Computed values

crystal & space group & case & theory & remark & result & lab value \\
\hline
MgIn8Ga6 & R-3 & - & r²SCAN & - & E_form 0.1 eV per atom & - \\
Bi2H2ClI3 & P3m1 & - & r²SCAN+D3(BJ) & - & lowest optical phonon frequency at Γ (imaginary shown as negative) -149.2 cm⁻¹ & - \\
BaZrAs2O8 & P-3 & Ge substituting for As, 1 in 6 & optB86b-vdW & doubtful: it includes the strain energy of another functional's geometry & substitution energy 0.8 eV & - \\
Mg3AsN & P4/mbm & electrons & r²SCAN with spin–orbit coupling & - & (S²σ/τ)_max at T = 300 K subject to abs(S) ≥ 100 μV/K 12 ×10¹⁰ W/(m K² s) & - \\
TlSc(SeO4)2 & C2/m & - & r²SCAN & - & nearest-neighbour Se–O distance 1.62 Å; nearest-neighbour Sc–O distance 2.06 Å; nearest-neighbour Tl–O distance 2.95 Å & - \\
CuIn0.9Sc0.1O2 & R-3m & random alloy & r²SCAN & - & E_form -1.4 eV per atom & - \\
beta-Nb2N & P-31m & - & LAK & - & E_form -1.0 eV per atom & formation enthalpy -255.6 kJ/mol (298.15 K, combustion bomb calorimetry) \\
ScGa7N8 & Cm & - & r²SCAN & - & calculated bandgap energy 2.6 eV & - \\
Ni4FeS4 & I-42m & - & HSE & - & calculated band gap in one spin channel 1.31 eV & - \\
Na2TlNpBr6 & R3 & - & r²SCAN+rVV10 & - & ΔE_hull 60 meV atom⁻¹; cohesive energy E_c 3.49 eV per atom; crystallographic density D_x 4.84 g/cm^3; heat of formation with spin-orbit effects included -1.602 eV per atom & - \\
Ag5Au5Sn2 & C2/m & - & r²SCAN & - & L* 89; CIELAB a* (+ red, − green) 0.00; b* 6; C* 6 & - \\
Mg2Ga2S5 & - & sheet, two layers, turned 180°, S over S & r²SCAN+D3(BJ) & - & binding energy per unit area between the two layers 0.171 J/m² & - \\